Calculated properties

Calculations on K₂PaIrO₆ [Fm3̄m, no. 225] with DFT-HSE06 yield a max abs(m) in Ir atomic spheres of 0.90 μ_B.

Calculations on Ni₂SiO₄ spinel with DFT-HSE06 yield a max abs(m) in Ni atomic spheres of 1.72 μ_B and a max abs(m) in O atomic spheres of 0.10 μ_B. Experiment gives Ni2SiO4 (Pnma) an ordered moment of 2.03 μB (for Ni, 2 K, neutron powder diffraction).